DFT results

When alpha-yttrium dicarbide is calculated with LDA, the volume is 13 Å³ per atom. In experiments on YC2 (I4/mmm), the volume is 13.95 Å³/atom (diffraction).
We ran r2SCAN + SOC on Pd9VNb2 (P4/mmm, No. 123) and found that its niobium orbital moment m_orb for S ∥ c is -0.015 μ_B and its m_orb(Nb) for M ∥ a is -0.011 μ_B.
When Al3Zr12Mg (P4/mmm, No. 123) is calculated with r2SCAN, the interband ε_2 at 0.5 eV is 77, the interband ε_2 at 0.75 eV is 65, the interband ε_2 at 1 eV is 51, the interband ε_2 at 1.25 eV is 40, the interband ε_2 at 1.5 eV is 31 and the interband ε_2 at 2 eV is 22.
When Pd7Sr (Fm-3m, No. 225) is calculated with HSE12, the theoretical VBM–CBM gap is 0.0 eV.
When ordered In0.75Al0.25P0.5Sb0.5 (P3m1, No. 156) is calculated with HSE06 (remark: without LO-TO splitting), the highest-frequency Γ mode without LO–TO splitting is 417 cm⁻¹.
We ran r2SCAN on SnTiMg2O6 (R3, No. 146) (temp. 600 K) and found that its cubic anharmonic force as a percentage of the harmonic force at classical thermal displacements is 20, its percent of heat-carrying phonon scattering due to four-phonon processes is 6 and its percent of lattice heat conduction due to interband phonon tunneling is 15.
We ran r2SCAN on CrWTi (I4mm, No. 107) and found that its spontaneous magnetization is 0.056 T and its spin polarization ratio at the Fermi level is -31 %.
We ran r2SCAN+rVV10 on CdLiCs2Br5 (Cmc21, No. 36) and found that its volume is 35 Å³ per atom.
We ran r2SCAN+rVV10 on amorphous Ga28Ge28Se44 (remark: a learned potential made the glass) and found that its harmonic lattice specific heat C_V at 100 K is 0.224 kJ/(kg K), its harmonic lattice specific heat C_V at 150 K is 0.273 kJ/(kg K), its harmonic lattice specific heat C_V at 200 K is 0.297 kJ/(kg K), its harmonic lattice specific heat C_V at 250 K is 0.309 kJ/(kg K), its harmonic lattice specific heat C_V at 300 K is 0.316 kJ/(kg K) and its harmonic lattice specific heat C_V at 400 K is 0.324 kJ/(kg K).
When CsCl-type iron monoaluminide is calculated with PBEsol, the net spin moment is 0.3 Bohr magnetons per atom.
We ran r2SCAN+rVV10 on Bi2Pd2Ba (I4/mmm, No. 139) and found that its maximum ρλ over the transport axes is 18.6 ×10⁻¹⁶ Ω m².
When dirhodium phosphide (Fm-3m, No. 225) is calculated with r2SCAN, the superconducting critical temperature T_c at μ* = 0.10 is 0.00 K and the superconducting critical temperature T_c at μ* = 0.16 is 0.00 K.